Calculated properties

compound	system	experiment	functional	volume [Å3/atom]
AlB2-type TiB2	under 2.5 GPa	TiB2 (P6/mmm) at ambient pressure: volume = 8.55 Å³/atom (diffraction)	GGA-PBEsol	8.3